First-principles data

r2SCAN+rVV10 gives monoclinic PaIn₂KCl₈ in P2/m, no. 10 an EFG Vzz (K) of -1.76 ×10²¹ V/m², a quadrupole asymmetry parameter for potassium of 0.53, an absolute value of eQV_zz/h at the potassium nucleus of 2.56 MHz, a highest-frequency K NQR line of 1.34 MHz, an EFG Vzz (In) of 11.5 ×10²¹ V/m² and a quadrupole asymmetry parameter for indium of 0.72.
r2SCAN predicts that tetragonal PtNiFeV in I4̄m2, no. 119 has an EFG Vzz (V) of -0.82 ×10²¹ V/m², a quadrupole asymmetry parameter for vanadium of 0.00, an absolute value of eQV_zz/h at the vanadium nucleus of 1.03 MHz, a highest-frequency V NQR line of 0.221 MHz, an EFG Vzz (Fe) of -1.88 ×10²¹ V/m² and a quadrupole asymmetry parameter for iron of 0.00.
r2SCAN predicts that V3W3Ge2 in R32 has an EFG Vzz (Ge) of 0.52 ×10²¹ V/m², a quadrupole asymmetry parameter for germanium of 0.00, an absolute value of eQV_zz/h at the germanium nucleus of 2.47 MHz and a highest-frequency Ge NQR line of 0.411 MHz.
r2SCAN predicts that tetragonal AgPd₂Ca in P4/mmm, no. 123 has an EFG Vzz (Ca) of -0.34 ×10²¹ V/m², a quadrupole asymmetry parameter for calcium of 0.00, an absolute value of eQV_zz/h at the calcium nucleus of 0.337 MHz, a highest-frequency Ca NQR line of 0.072 MHz, an EFG Vzz (Pd) of -9.25 ×10²¹ V/m² and a quadrupole asymmetry parameter for palladium of 0.17.
r2SCAN predicts that hexagonal V₂CSe in P6₃/mmc, no. 194 has an EFG Vzz (Se) of 5.32 ×10²¹ V/m² and a quadrupole asymmetry parameter for selenium of 0.00.
r2SCAN gives monoclinic WTa₁₂O₃₃ in C2, no. 5 an EFG Vzz (W) of 19.0 ×10²¹ V/m² and a quadrupole asymmetry parameter for tungsten of 0.21.
r2SCAN gives NiCuZnGa in P4mm an EFG Vzz (Ni) of 0.45 ×10²¹ V/m², a quadrupole asymmetry parameter for nickel of 0.00, an absolute value of eQV_zz/h at the nickel nucleus of 1.76 MHz, a highest-frequency Ni NQR line of 0.882 MHz, an EFG Vzz (Cu) of -1.11 ×10²¹ V/m² and a quadrupole asymmetry parameter for copper of 0.00.
r2SCAN+rVV10 gives triclinic C₁₉H₁₁F₃FeO₄ in P1̄, no. 2 an EFG Vzz (Fe) of 10.4 ×10²¹ V/m² and a quadrupole asymmetry parameter for iron of 0.77.
r2SCAN+U predicts that tetragonal MoTiCrO₆ in P4₂nm, no. 102 has an EFG Vzz (Cr) of 1.45 ×10²¹ V/m², a quadrupole asymmetry parameter for chromium of 0.88, an absolute value of eQV_zz/h at the chromium nucleus of 5.25 MHz, a highest-frequency Cr NQR line of 2.94 MHz, an EFG Vzz (Ti) of 2.44 ×10²¹ V/m² and a quadrupole asymmetry parameter for titanium of 0.42.
r2SCAN+U predicts that tetragonal TaZrCrO₆ in P4₂nm, no. 102 has an EFG Vzz (Cr) of 0.76 ×10²¹ V/m², a quadrupole asymmetry parameter for chromium of 0.56, an absolute value of eQV_zz/h at the chromium nucleus of 2.75 MHz, a highest-frequency Cr NQR line of 1.45 MHz, an EFG Vzz (Zr) of 7.05 ×10²¹ V/m² and a quadrupole asymmetry parameter for zirconium of 0.30.
r2SCAN gives Ca4Ni3C4N in C2/m an EFG Vzz (N) of 1.15 ×10²¹ V/m², a quadrupole asymmetry parameter for nitrogen of 0.47, an absolute value of eQV_zz/h at the nitrogen nucleus of 0.569 MHz and a highest-frequency N NQR line of 0.493 MHz.
r2SCAN gives cubic CoCaLiH₆ in F4̄3m, no. 216 an EFG Vzz (Li) of 0.00 ×10²¹ V/m², an EFG Vzz (Ca) of 0.00 ×10²¹ V/m², an EFG Vzz (Co) of 0.00 ×10²¹ V/m², an EFG Vzz (H) of 1.00 ×10²¹ V/m², a quadrupole asymmetry parameter for hydrogen of 0.33 and an absolute value of eQV_zz/h at the hydrogen nucleus of 0.069 MHz.
r2SCAN gives SrYSn6 in P4/mmm an EFG Vzz (Sr) of 1.32 ×10²¹ V/m², a quadrupole asymmetry parameter for strontium of 0.00, an absolute value of eQV_zz/h at the strontium nucleus of 9.72 MHz, a highest-frequency Sr NQR line of 1.62 MHz, an EFG Vzz (Y) of -1.83 ×10²¹ V/m² and a quadrupole asymmetry parameter for yttrium of 0.00.
r2SCAN predicts that zircon-type LuPO4 in I41/amd has an EFG Vzz (O) of 9.13 ×10²¹ V/m², a quadrupole asymmetry parameter for oxygen of 0.19, an absolute value of eQV_zz/h at the oxygen nucleus of 5.65 MHz and a highest-frequency O NQR line of 1.68 MHz.
r2SCAN predicts that SrRhIrGa2 in I-4m2 has an EFG Vzz (Sr) of -8.62 ×10²¹ V/m², a quadrupole asymmetry parameter for strontium of 0.00, an absolute value of eQV_zz/h at the strontium nucleus of 63.6 MHz, a highest-frequency Sr NQR line of 10.6 MHz, an EFG Vzz (Rh) of 7.32 ×10²¹ V/m² and a quadrupole asymmetry parameter for rhodium of 0.00.
r2SCAN+U gives triclinic CoCuAs₂O₇ in P1, no. 1 an EFG Vzz (Cu) of -16.7 ×10²¹ V/m², a quadrupole asymmetry parameter for copper of 0.88, an absolute value of eQV_zz/h at the copper nucleus of 88.8 MHz, a highest-frequency Cu NQR line of 49.8 MHz, an EFG Vzz (Co) of 9.66 ×10²¹ V/m² and a quadrupole asymmetry parameter for cobalt of 0.24.
r2SCAN gives orthorhombic Rh₅MnTi₆ in Cmmm, no. 65 an EFG Vzz (Mn) of 0.97 ×10²¹ V/m², a quadrupole asymmetry parameter for manganese of 0.47, an absolute value of eQV_zz/h at the manganese nucleus of 7.72 MHz and a highest-frequency Mn NQR line of 2.23 MHz.
r2SCAN gives tetragonal NiFeBaAs₂ in I4̄m2, no. 119 an EFG Vzz (Ba) of -5.76 ×10²¹ V/m², a quadrupole asymmetry parameter for barium of 0.00, an absolute value of eQV_zz/h at the barium nucleus of 32.9 MHz, a highest-frequency Ba NQR line of 16.4 MHz, an EFG Vzz (Fe) of 1.85 ×10²¹ V/m² and a quadrupole asymmetry parameter for iron of 0.07.
r2SCAN+U gives ScCrV2O6 in P1 an EFG Vzz (Sc) of 2.06 ×10²¹ V/m², a quadrupole asymmetry parameter for scandium of 0.58, an absolute value of eQV_zz/h at the scandium nucleus of 11.0 MHz, a highest-frequency Sc NQR line of 2.27 MHz, an EFG Vzz (Cr) of 0.99 ×10²¹ V/m² and a quadrupole asymmetry parameter for chromium of 0.64.
r2SCAN predicts that orthorhombic AgPtPdY in Pmmm, no. 47 has an EFG Vzz (Y) of 2.70 ×10²¹ V/m², a quadrupole asymmetry parameter for yttrium of 0.69, an EFG Vzz (Pd) of -8.29 ×10²¹ V/m², a quadrupole asymmetry parameter for palladium of 0.55, an absolute value of eQV_zz/h at the palladium nucleus of 132 MHz and a highest-frequency Pd NQR line of 37.7 MHz.
r2SCAN predicts that orthorhombic Fe₃NbB₂ in Cmmm, no. 65 has an EFG Vzz (Nb) of 5.95 ×10²¹ V/m², a quadrupole asymmetry parameter for niobium of 0.68, an absolute value of eQV_zz/h at the niobium nucleus of 46.0 MHz, a highest-frequency Nb NQR line of 7.38 MHz, an EFG Vzz (B) of -0.61 ×10²¹ V/m² and a quadrupole asymmetry parameter for boron of 0.04.
r2SCAN+rVV10 predicts that rhombohedral La₇Br₁₂Cl in R3̄, no. 148 has an EFG Vzz (Cl) of -1.79 ×10²¹ V/m², a quadrupole asymmetry parameter for chlorine of 0.00, an absolute value of eQV_zz/h at the chlorine nucleus of 3.54 MHz and a highest-frequency Cl NQR line of 1.77 MHz.
r2SCAN predicts that BiVO4 in Cmcm has an EFG Vzz (Bi) of 15.1 ×10²¹ V/m², a quadrupole asymmetry parameter for bismuth of 0.74, an absolute value of eQV_zz/h at the bismuth nucleus of 155 MHz, a highest-frequency Bi NQR line of 24.6 MHz, an EFG Vzz (V) of 1.23 ×10²¹ V/m² and a quadrupole asymmetry parameter for vanadium of 0.10. When BiVO4 (C2/c) is measured, the field gradient asymmetry is 0.38 (for V, by solid-state ⁵¹V NMR, on a polycrystal).
r2SCAN+rVV10 predicts that orthorhombic indium sulfide (In₂S₃) in Imm2, no. 44 has an EFG Vzz (In) of -9.96 ×10²¹ V/m², a quadrupole asymmetry parameter for indium of 0.13, an absolute value of eQV_zz/h at the indium nucleus of 186 MHz and a highest-frequency In NQR line of 30.9 MHz.